K₂MgSiSe₄ [I4̄2m] | DFT (LDA) | heat of formation -0.88 eV atom⁻¹
Y2Se3 [Fddd], Br on Se's site, site 16e at 0.37 0.12 0.12 | r²SCAN+rVV10 with HSE06 band edges | (0/+) charge transition level above the VBM 2.05 eV | (0/+) charge transition level below the CBM 0.03 eV
Cs2MnP2O7 [Pnma] | r²SCAN+U (remark: without LO-TO splitting) | maximum zone-center phonon frequency (no LO-TO splitting) 1200 1/cm
Tm₂Na₂B₂TeO₁₀ [P2₁/c], at 600 K | DFT-r2SCAN | median mean free path Λ of thermal energy carriers 13 nm | median heat-carrier speed 2.7 km s⁻¹ | median relaxation time of heat-carrying phonons 3.8 ps
Ag₂BaGeSeS₃ [Cm] | HSE06+SOC | equilibrium electron-hole pair density of the undoped crystal at 900 K 2.7e+15 cm^-3
a-C (3.464 g/cc) | r²SCAN+rVV10 (remark: a learned potential made the glass; the glass is under strong stress) | minimum thermal conductivity κ_min at room temperature from the Cahill model 1.7 W/m·K | high-temperature minimum thermal conductivity (Cahill model) 6.9 W/m·K | longitudinal speed of sound 17.4 km s⁻¹ | transverse elastic wave velocity 11.3 km s⁻¹
ilmenite-type magnesium metagermanate, at 300 K | DFT-r2SCAN | cubic-to-harmonic force ratio in percent at classical thermal displacements 12 | percentage share of four-phonon interactions in the scattering of heat-conducting phonons 3 | percentage of lattice thermal conductivity from wave-like tunnelling 2
GaZn₂SrSi [I4mm] | DFT-r2SCAN | shear modulus of elasticity 52.1 GPa | elastic modulus (E) 124 GPa | Poisson ratio (ν) 0.19 | density 5.40 g/cm^3 | bulk modulus of elasticity 66.8 GPa | universal anisotropy index (5G_V/GR + KV/KR − 6) 0.11
Co4Ga [I4/m], (101) surface, ending in half a plane of Ga over Co | DFT-r2SCAN | isotropic part of the surface stress tensor (positive for tension) 2.2 N/m
Nb₂Si₂O₁₂S [Cc] | DFT-r2SCAN | convex hull distance ΔE_hull 0.0 meV per atom | cohesive energy Ec 6.04 eV atom⁻¹ | density 3.09 g/cm^3
SnPdTb [Pnma] | DFT-r2SCAN | plasma frequency 3.73 eV | root-mean-square Fermi velocity 5.12 ×10⁵ m/s | λ × ρ0 19.1 ×10⁻¹⁶ Ω m² | minimum plasma energy ħω_p 3.43 eV | plasma frequency along the direction where it is highest 4.23 eV | electrical resistivity times electron mean free path (ρ·λ) for transport along the best axis 14.4 ×10⁻¹⁶ Ω m²
C₃H₇MnNO₆ [Pna2₁] | r²SCAN+U+rVV10 | elastic stiffness constant C11 45.0 GPa | elastic stiffness constant C12 24.7 GPa | elastic stiffness constant C13 22.0 GPa | elastic stiffness constant C22 55.5 GPa | elastic stiffness constant C23 17.2 GPa | elastic stiffness constant C33 44.8 GPa
Tl2O3 [Ia-3] | r²SCAN0 | heat of formation -0.71 eV atom⁻¹; vs observed: formation enthalpy -390.4 kJ/mol (cubic, 298 K)
IrICl₂ [P1̄] | r²SCAN+SOC | hole-band spin splitting 0.00 meV | valence-band spin-splitting coefficient α 0.00 eV Å | conduction band spin-splitting energy 0.00 meV | conduction-band spin-splitting coefficient α 0.00 eV Å
PtSeS [P3m1], conduction electrons | HSE06+SOC | (S²σ/τ)_max at room temperature 44 ×10¹⁰ W/(m K² s) | (S²σ/τ)_max at T = 600 K 120 ×10¹⁰ W/(m K² s) | (S²σ/τ)_max at T = 900 K 180 ×10¹⁰ W/(m K² s)
Zn₂Zr [P6₃/mmc] | DFT-r2SCAN | average Bader volume per Zr atom 15.7 Å^3 | average Bader volume per Zn atom 17.8 Å^3
yttrium ultraphosphate [C2/c], (1 1 1̄) face, terminated by O over half a layer of O, 2 O and PO | DFT-r2SCAN | surface energy γ 0.77 J/m²
ordered Mg₂RhGe₀.₅Si₀.₅ [P6̄m2] | DFT-r2SCAN | average Bader volume per Mg atom 6.5 Å^3 | average Bader volume per Rh atom 33.1 Å^3 | average Bader volume per Ge atom 22.4 Å^3 | average Bader volume per Si atom 21.4 Å^3
AlMnLa₂S₆ [P2₁/c] | DFT-r2SCAN | zz component of the La electric-field-gradient tensor in its principal axis system 4.18 ×10²¹ V/m² | EFG asymmetry parameter η at the La site 0.87 | size of the La NMR quadrupolar coupling CQ 20.8 MHz | max. NQR freq. (La) 4.10 MHz | zz component of the Mn electric-field-gradient tensor in its principal axis system -1.15 ×10²¹ V/m² | EFG asymmetry parameter η at the Mn site 0.98
Ga₂Au₃Sr [P6/mmm] | MS1 | N(E) within ~0.2 eV of EF 0.408 states/eV per atom
TiAgB [R-3m] | DFT-r2SCAN | mean net atomic charge of Ti from Bader analysis 1.34 e | mean net atomic charge of Ag from Bader analysis -0.43 e | mean net atomic charge of B from Bader analysis -0.91 e
CoY₅Sb₂ [Pnma] | r²SCAN+rVV10 | shear modulus of elasticity 38.8 GPa | elastic modulus (E) 96.8 GPa | Poisson ratio (ν) 0.25 | density 5.89 g/cm^3 | bulk modulus of elasticity 63.8 GPa | universal anisotropy index (5G_V/GR + KV/KR − 6) 0.44
InGa3N4 [P-43m] | r²SCAN+SOC | VB split-off energy 0.023 eV | hole-band spin splitting 0.00 meV | conduction band spin-splitting energy 0.00 meV
FeBaF₄ [Cmc2₁] | r²SCAN+U | V/N 15.2 Å3/atom; vs observed: volume 15.33 Å³/atom (diffraction)